Computed values

With r2SCAN, we obtain for cubic La3SbI3 (I4132) a formation energy from the elements of -1.55 eV per atom.

With PBEsol, we obtain for B1 lithium chloride (remark: without LO-TO splitting) a highest-frequency Γ mode without LO–TO splitting of 207 1/cm. Experimentally, LiCl (Fm-3m) has a highest zone-centre phonon of 201 cm⁻¹ (film, far-infrared transmission).

Calculations on orthorhombic Ba5Sr6 (Immm) with r2SCAN yield a D_calc of 2.90 g/cm3.

With r2SCAN, we obtain for YNbN2 (P63/mmc) a D_calc of 7.16 g/cm3 and a cohesive energy per atom of 6.68 eV per atom.

With r2SCAN with HSE06 band edges, we obtain for F on O's site in Ca2LaNbO6 (R3) (site 9b at 0.07 0.67 0.28) (remark: further charges may be stable) a no-phonon line energy for hole trapping by the defect in charge state 0 of 4.27 eV, a reorganisation energy λ for hole capture by a centre of charge 0 of 0.99 eV, a mean phonon energy Eph for capture of a hole by the 0 charge state of 76 meV, a S (Huang–Rhys, lower bound) for h⁺ capture at q = 0 of 13.1, a classical barrier ΔEb for non-radiative hole capture in the 0 charge state of 2.71 eV and a photoluminescence peak energy for radiative recombination of a valence-band hole with the defect in charge state 0 of 3.28 eV.

Calculations on tetragonal MnAuAl2 (P4/mmm) with r2SCAN yield an imaginary part of the interband dielectric function at 0.5 eV of 17, an imaginary part of the interband dielectric function at 0.75 eV of 15, an imaginary part of the interband dielectric function at 1 eV of 19, an imaginary part of the interband dielectric function at 1.25 eV of 23, an imaginary part of the interband dielectric function at 1.5 eV of 23 and an imaginary part of the interband dielectric function at 2 eV of 17.

Calculations on an orthorhombic ZnInF3(010) slab (Cmcm) (In-terminated, with 2 F beneath, from the bulk band edges) with r2SCAN+rVV10 yield a surface EA of 4.06 eV.

Calculations on the (100) surface of SrGeO3 (Pm-3m) (ending in half a plane of SrO over GeO2, from the bulk band edges) with HSE06 yield a surface ionisation energy of 6.07 eV.

With r2SCAN+rVV10, we obtain for SrSn3Te4 (Pm-3m) a theoretical bandgap energy of 0.30 eV.

Calculations on La-Hf-Ta-O glass (cation ratio La:Hf:Ta = 61:34:5) with r2SCAN+rVV10 (remark: a learned potential made the glass; this method failed its lab check; its conductivities tend to be low) yield an Allen–Feldman κ at 600 K of 0.861 W/m-K.

Calculations on tetragonal TiRuRhAl (P4mm) with HSE06 (remark: doubtful: it includes the strain energy of another functional's geometry) yield a formation energy from the elements of -1.18 eV per atom.

With r2SCAN, we obtain for a tetragonal SrTe3O8(110) slab (P42/m) a surface ionisation energy of 5.10 eV.

Calculations on Pd8Pt2Sb (C2/m) with r2SCAN yield a Pd 4d electron count per atom (filled states) of 9.3, an occupied Pd 4d band center relative to the Fermi level of -2.66 eV, a Pt 5d electron count per atom (filled states) of 9.0, an occupied Pt 5d band center relative to the Fermi level of -2.85 eV, a Sb 5s electron count per atom (filled states) of 1.5 and an occupied Sb 5s band center relative to the Fermi level of -10.42 eV.

Calculations on monoclinic CrPSeS3 (C2/m) with r2SCAN+rVV10 yield a minimum P–S interatomic distance of 2.03 Å, a minimum P–Se interatomic distance of 2.24 Å and a minimum Cr–S interatomic distance of 2.40 Å.

Calculations on SnAs4Se7 (P-3m1) with r2SCAN+rVV10 yield an energy above the convex hull of 66 meV/atom, a cohesive energy per atom of 3.02 eV per atom, a D_calc of 5.70 g/cm3 and an energy of formation including the spin-orbit interaction of -0.137 eV per atom.

With r2SCAN+rVV10, we obtain for Si-Ba-Nb-O glass (cation ratio Si:Ba:Nb = 48:29:23) (remark: a learned potential made the glass) a material density of 3.92 g/cm3.

Calculations on Hf on Si's site next to Si on N's site in β-Si3N4 (P63/m) with r2SCAN (remark: some electrons of Hf_Si–Si_N(-3) may be the host's own; some electrons of Hf_Si(-2) may be the host's own) yield an E_bind (Hf_Si′′ + Si_N′ ⇌ (Hf_Si–Si_N)′′′, energy released on pairing) of -0.06 eV.

Calculations on orthorhombic RbKPdBr4 (Pmmm) (shear strain of +3.38% between the [001] and [100] directions) with PBEsol yield a lowest zone-center optical phonon frequency (negative if imaginary) of 46.12 1/cm.

With MACE-MPA-0 (machine-learned potential), we obtain for orthorhombic PtGeS (Pca21) a volume of 17.5 Å3/atom.

Calculations on a tetragonal Ru4AlSi3(104) slab (P4/mmm) with r2SCAN yield a specific surface energy of 2.09 J/m2.

Calculations on monoclinic Cs2MoO2S2 (C2/c) with r2SCAN+rVV10 shifted to the HSE06 gap yield a refractive index nearly perpendicular to (100) at a wavelength of 589 nm of 1.97, an index of refraction along b at a wavelength of 589 nm of 2.10 and a refractive index at 589 nm at 4° to the c axis of 2.34.

With r2SCAN+rVV10, we obtain for α-PbCl2-type manganese(II) fluoride (remark: not the ground state) a maximum local spin moment of 4.479 μB. In the lab, MnF2 (rutile, P42/mnm) shows an ordered moment of 5 μB (for Mn).

With r2SCAN+rVV10 with HSE06 band edges, we obtain for a Nb3Sn(100) (Pm-3n) contact to Ca3WO6(010) (P21/c) (remark: this method failed a lab check: a barrier's change between two metals on one substrate) a Schottky barrier to the conduction band of 0.46 eV and a Schottky barrier to the valence band of 4.16 eV.

With r2SCAN, we obtain for tetragonal La4Cu3Zn (P4/mmm) (8 GPa) a volume of 22.1 Å3/atom.